DFT results

Calculations on a neutral Hf vacancy in Hf2Ti5N7 (P-1) (28-atom cell, from the pure elements) with r2SCAN yield a defect formation energy of 2.91 eV. Calculations on AlCo3O6 (C2/m) with r2SCAN yield a formation enthalpy of -1.71 eV per atom. Calculations on Fe2Sc (Imma) with r2SCAN yield a magnetic moment of 1.46 μB/atom. When Fe2Sc (P63/mmc) is measured, the saturation moment per atom is 0.7733 μB (powder, 4 K, magnetometry). With PBEsol, we obtain for NaNbS2 (P63/mmc) (-0.5% uniaxial strain along [0001]) a frequency of the lowest Γ-point optical mode (negative values denote imaginary frequencies) of 53.87 cm-1, an orientation-averaged phonon thermal conductivity at 300 K of 14.18 W m⁻¹ K⁻¹, a phonon thermal conductivity κph in the plane normal to c at 300 K of 18.93 W m⁻¹ K⁻¹, a κph ∥ c at 300 K of 4.676 W m⁻¹ K⁻¹ and an average lattice thermal conductivity of the isotopically pure crystal at 300 K of 14.25 W m⁻¹ K⁻¹. With r2SCAN, we obtain for Cr3AlN4 (Pm-3m) a calculated Eg of 0.60 eV. Calculations on La2Se3 (R-3c) (temperature: 300) with Boltzmann equation in PET-MAD, on a structure that the potential relaxed and DFT didn't yield an orientationally averaged κph at T = 300 K from the BTE with MLIP force constants of 2.00 W m⁻¹ K⁻¹, a κL along the highest-κL direction (BTE, MLIP, 300 K) of 2.09 W m⁻¹ K⁻¹, a lowest directional lattice thermal conductivity at 300 K from the Boltzmann transport equation with a machine-learning interatomic potential of 1.95 W m⁻¹ K⁻¹, a κL anisotropy (max/min) at 300 K from the phonon BTE with an ML potential of 1.07, an average lattice thermal conductivity without isotope scattering at 300 K from the Boltzmann transport equation with a machine-learned interatomic potential of 2.01 W m⁻¹ K⁻¹ and an avg. phonon linewidth/frequency (300 K, BTE, ML potential) of 2.1 %. Calculations on Y3O4Br (R-3m) with r2SCAN yield a volumetric mass density of 5.16 g/cm3, an energy relative to competing phases of 76 meV/atom and an E_coh of 6.69 eV per atom. Calculations on In2PdCs3As3 (P-62m) with r2SCAN+rVV10 yield a magnetic moment of 0.00 μB/atom. With r2SCAN, we obtain for ReCs3N3 (C2/m) a formation enthalpy of -0.43 eV per atom. With PBEsol, we obtain for hexagonal La2O2S (P-3m1) (+3% biaxial strain in the (0001) plane) an average volume per atom of 19.8 A^3/atom. In the lab, unstrained La2O2S (P-3m1) shows a volume of 19.70 Å³/atom (diffraction). Calculations on CrF2 (Pbca) with r2SCANh yield a calculated smallest direct gap of 3.19 eV and a volumetric mass density of 4.06 g/cm3. Experimentally, CrF2 (P21/c) has a density of 3.79 g/cm³ (298 K). Calculations on zinc-blende CdS (F-43m) (at 2 GPa) with PBEsol on HSE06 bands with spin–orbit coupling yield an orientation-averaged electron mobility at 300 K of 385.2 cm²/(V s) and a direction-averaged hole drift mobility at 300 K of 33.05 cm²/(V s). In experiments on CdS (sphalerite, F-43m) at ambient pressure, the electron mobility is 20 cm²/(V s). In experiments on CdS (wurtzite, P63mc) at ambient pressure, the hole mobility is 50 cm²/(V s) (300 K).